Simulation summary

| Compound | Space group | System | Theory | Result | experiment |
|---|---|---|---|---|---|
| Zr₅AlPb₂ | I4/mcm | - | DFT (r2SCAN) | mean net atomic charge of Zr from Bader analysis 0.94 e; mean net atomic charge of Al from Bader analysis -1.36 e; mean net atomic charge of Pb from Bader analysis -1.66 e | - |
| Mg4Zn3Ga4 | P2/m | - | DFT (r2SCAN) | bandwidth of hyperbolic dispersion 0.00 eV; average interband ε₂ between 800 and 2500 nm 43 | - |
| MgMoN2 | P63/mmc | +2% uniaxial strain along [0001] | DFT (PBEsol) | volume per atom 10 A^3/atom | unstrained MgMoN2 (P63/mmc): volume 9.68 Å³/atom (298 K, diffraction) |
| BaGd₂Se₄ | Pnma | - | r²SCAN+rVV10 | vibrational Helmholtz energy A_vib at 50 K 21 meV/atom; vibrational Helmholtz energy A_vib at 100 K 15 meV/atom; vibrational Helmholtz energy A_vib at 200 K -11 meV/atom; vibrational Helmholtz energy A_vib at 298 K -49 meV/atom; vibrational Helmholtz energy A_vib at 600 K -209 meV/atom; vibrational Helmholtz energy A_vib at 1000 K -480 meV/atom | - |